Simulation summary

1. scheelite-type CaMoO4 (I41/a, #88), uniaxial [110] strain of +1.5%: r²SCAN0 computed smallest direct gap 6.089 eV; vs experiment: unstrained CaMoO4 (tetragonal scheelite, I41/a): band gap = 4.5 eV (single crystal, optical absorption)
2. MgRh3In2 (P-3m1), (10-10) surface, 3.9 Å film: DFT-PBEsol surface energy 1.9 J/m2
3. monoclinic ScSbS3 (P21/m, #11): DFT-HSE06 electronic permittivity 7.56, refractive index 2.75, birefringence 0.654, reflectance below the gap 0.218, electronic polarisability 19.0 Å³ per formula unit
4. LaAu3Bi (Cmcm): DFT-r2SCAN interband ε2 (0.5 eV) 65, interband ε2 (0.75 eV) 44, interband ε2 (1 eV) 37, interband ε2 (1.25 eV) 30, interband ε2 (1.5 eV) 22, interband ε2 (2 eV) 18
5. rhombohedral Mo2Be2C3 (R-3m, #166): DFT-r2SCAN volume 9 Å³/atom
6. trigonal RhCu2Al3 (P-3m1, #164): LAK density of states within about 0.2 eV of the Fermi level 0.226 states/eV per atom
7. spinel MgTi2O4, +2% [001] uniaxial strain, lateral dimensions fixed: r²SCAN-L density of states within about 0.4 eV of the Fermi level 0.644 states/eV per atom, energy relative to the unstrained cell 2.957 meV/atom, uniaxial stress, positive in tension 5.007 GPa
8. tetragonal La2Zn2PSbO2 (P4mm, #99), uniaxial [100] strain of +1.5%: DFT-PBEsol lowest optical phonon at the zone centre (negative if imaginary) 60.79 cm⁻¹
9. InGaZnO4 (P2/m), F on O's site next to N on O's site, an ordered alloy: PBE0 (remark: F_O–N_O(+4) may not be converged; the host may rearrange around N_O(+3); N_O(+3) may not be converged) binding energy (positive if they attract) (F_O(+1) + N_O(+3) → F_O–N_O(+4)) -1.51 eV
10. cubic La2Rh6P (Fm-3m, #225): DFT-r2SCAN shear modulus 37.6 GPa, Young's modulus 105 GPa, Poisson ratio 0.39, density 9.91 g/cm³, hydrostatic bulk modulus 158 GPa, universal anisotropy index 0.20
11. Cs3SbS4·H2O (P21/c): r²SCAN+rVV10 bulk modulus 17 GPa
12. Na3LiSe2 (P-4m2): DFT-r2SCAN nearest neighbours (Li–Se) 2.82 Å, nearest neighbours (Na–Se) 2.82 Å